Computed values

r2SCAN+rVV10 predicts that trigonal BaTaNbS<sub>6</sub> [P3] has a volume of 24.4 Å^3/atom. r2SCAN+rVV10 predicts that triclinic Cu<sub>2</sub>HgBeO<sub>5</sub> [P1] has a volume of 10.2 Å^3/atom. Experiment gives unstrained Ti (P63/mmc) a volume of 17.66 Å³/atom (diffraction). HSE predicts that alpha-titanium (-0.5% [11-20] uniaxial strain) has a volume of 17.2 Å^3/atom. r²SCAN gives monoclinic ZnBeS<sub>2</sub> [Cm] a volume of 16.9 Å^3/atom.